DFT results

compound	space group	system	method	result	lab value
monoclinic Ba₃Au₃Sn	C2/m, no. 12	-	r²SCAN	calculated energy gap including spin-orbit interaction 0.00 eV	-
permingeatite (Cu₃SbSe₄)	-	-	HSE06	calculated energy gap including spin-orbit interaction 0.00 eV	band gap 0.31 eV
WTe1.933S0.067	P63/mmc	random alloy	HSE06	calculated energy gap including spin-orbit interaction 1.07 eV; calculated smallest direct band-gap energy E_g,dir 1.37 eV; calculated bandgap bowing coefficient b 0.58 eV	-
tetragonal HfTaSb	I4/mmm, no. 139	-	r²SCAN	calculated energy gap including spin-orbit interaction 0.00 eV	-